r²SCAN+rVV10 run on barium hydride iodide (space group P4/nmm, tetragonal) finished: highest vibration at Γ, without the longitudinal shift = 823 cm⁻¹, frequency of the strongest infrared line = 695 cm⁻¹, share of the strongest infrared line in the strength of all = 69 %, strength of the strongest infrared line = 2731 km/mol per formula unit, strength per volume of all the infrared lines = 46.43 km/mol per Å³
r²SCAN run on YIr₅ (space group P6/mmm, hexagonal) finished: highest vibration at Γ, without the longitudinal shift = 213 cm⁻¹, lowest optical vibration = -49 cm⁻¹
r²SCAN+rVV10 run on tungsten dioxydichloride (space group Pmc2₁, orthorhombic) finished: highest vibration at Γ, without the longitudinal shift = 1002 cm⁻¹, strongest Raman line between 120 and 400 cm⁻¹ = 146 cm⁻¹, scattering efficiency of the strongest Raman line between 120 and 400 cm⁻¹ = 691.4 10⁻⁹ per cm and steradian, scattering efficiency of all the Raman lines between 120 and 400 cm⁻¹, longitudinal ones aside = 2679.7 10⁻⁹ per cm and steradian, share of the strongest Raman line between 120 and 400 cm⁻¹ in the spectrum's area = 12 %
r²SCAN run on SrCaTi₂O₆ (space group R3, rhombohedral) finished: highest vibration at Γ, without the longitudinal shift = 832 cm⁻¹, strongest Raman line between 120 and 400 cm⁻¹ = 252 cm⁻¹, scattering efficiency of the strongest Raman line between 120 and 400 cm⁻¹ = 2052.0 10⁻⁹ per cm and steradian, scattering efficiency of all the Raman lines between 120 and 400 cm⁻¹, longitudinal ones aside = 5521.2 10⁻⁹ per cm and steradian, share of the strongest Raman line between 120 and 400 cm⁻¹ in the spectrum's area = 28 %
r²SCAN run on Ba2ZnWO6 (space group Fm-3m) finished: highest vibration at Γ, without the longitudinal shift = 813 cm⁻¹, strongest Raman line between 120 and 400 cm⁻¹ = 120 cm⁻¹, scattering efficiency of the strongest Raman line between 120 and 400 cm⁻¹ = 108.9 10⁻⁹ per cm and steradian, scattering efficiency of all the Raman lines between 120 and 400 cm⁻¹, longitudinal ones aside = 108.9 10⁻⁹ per cm and steradian, share of the strongest Raman line between 120 and 400 cm⁻¹ in the spectrum's area = 23 % [lab value: highest zone-centre phonon 822 cm⁻¹ (powder, Raman)]
r²SCAN run on KNaRhH₅ (space group Pmm2, orthorhombic) finished: highest vibration at Γ, without the longitudinal shift = 1891 cm⁻¹, frequency of the strongest infrared line = 1388 cm⁻¹, share of the strongest infrared line in the strength of all = 60 %, strength of the strongest infrared line = 9264 km/mol per formula unit, strength per volume of all the infrared lines = 147.23 km/mol per Å³
r²SCAN run on YRh₂Si₂ (space group I4/mmm, tetragonal) finished: highest vibration at Γ, without the longitudinal shift = 449 cm⁻¹, lowest optical vibration = 137 cm⁻¹, root-mean-square frequency of the vibrations = 256 cm⁻¹
r²SCAN run on CsPaF₆ (space group R3̄, rhombohedral) finished: highest vibration at Γ, without the longitudinal shift = 592 cm⁻¹, strongest Raman line between 120 and 400 cm⁻¹ = 204 cm⁻¹, scattering efficiency of the strongest Raman line between 120 and 400 cm⁻¹ = 33.4 10⁻⁹ per cm and steradian, scattering efficiency of all the Raman lines between 120 and 400 cm⁻¹, longitudinal ones aside = 57.4 10⁻⁹ per cm and steradian, share of the strongest Raman line between 120 and 400 cm⁻¹ in the spectrum's area = 26 %
r²SCAN run on lithium calcium borate (space group P6₃/m, hexagonal) finished: highest vibration at Γ, without the longitudinal shift = 1228 cm⁻¹, frequency of the strongest infrared line = 1215 cm⁻¹, share of the strongest infrared line in the strength of all = 59 %, strength of the strongest infrared line = 2453 km/mol per formula unit, strength per volume of all the infrared lines = 60.70 km/mol per Å³
r²SCAN run on cubic lead difluoride finished: highest vibration at Γ, without the longitudinal shift = 250 cm⁻¹, strongest Raman line between 120 and 400 cm⁻¹ = 250 cm⁻¹, scattering efficiency of the strongest Raman line between 120 and 400 cm⁻¹ = 77.6 10⁻⁹ per cm and steradian, scattering efficiency of all the Raman lines between 120 and 400 cm⁻¹, longitudinal ones aside = 77.6 10⁻⁹ per cm and steradian, share of the strongest Raman line between 120 and 400 cm⁻¹ in the spectrum's area = 100 % [lab value: highest zone-centre phonon 257 cm⁻¹ (300 K, Raman scattering)]
r²SCAN run on BaIn₄ (space group I4/mmm, tetragonal) finished: highest vibration at Γ, without the longitudinal shift = 162 cm⁻¹, lowest optical vibration = -2 cm⁻¹
r²SCAN run on CsBa₄Nb₃O₁₂ (space group R3̄m, rhombohedral), window: 120 400 finished: highest vibration at Γ, without the longitudinal shift = 886 cm⁻¹
r²SCAN run on LaAg2In2 (space group I4/mmm) finished: highest vibration at Γ, without the longitudinal shift = 179 cm⁻¹, lowest optical vibration = 57 cm⁻¹, frequency of La in step with its own copies = 70 cm⁻¹
r²SCAN run on rubidium dititanate (space group C2/m, monoclinic) finished: highest vibration at Γ, without the longitudinal shift = 896 cm⁻¹, strongest Raman line between 120 and 400 cm⁻¹ = 276 cm⁻¹, scattering efficiency of the strongest Raman line between 120 and 400 cm⁻¹ = 168.1 10⁻⁹ per cm and steradian, scattering efficiency of all the Raman lines between 120 and 400 cm⁻¹, longitudinal ones aside = 410.6 10⁻⁹ per cm and steradian, share of the strongest Raman line between 120 and 400 cm⁻¹ in the spectrum's area = 19 %
r²SCAN run on Ni4H3 (space group I-42m) finished: highest vibration at Γ, without the longitudinal shift = 1543 cm⁻¹, lowest optical vibration = 137 cm⁻¹, frequency of H in step with its own copies = 1240 cm⁻¹
r²SCAN run on ThCr2Si2-type ScCo₂Si₂ finished: highest vibration at Γ, without the longitudinal shift = 491 cm⁻¹, lowest optical vibration = 194 cm⁻¹, frequency of Sc in step with its own copies = 181 cm⁻¹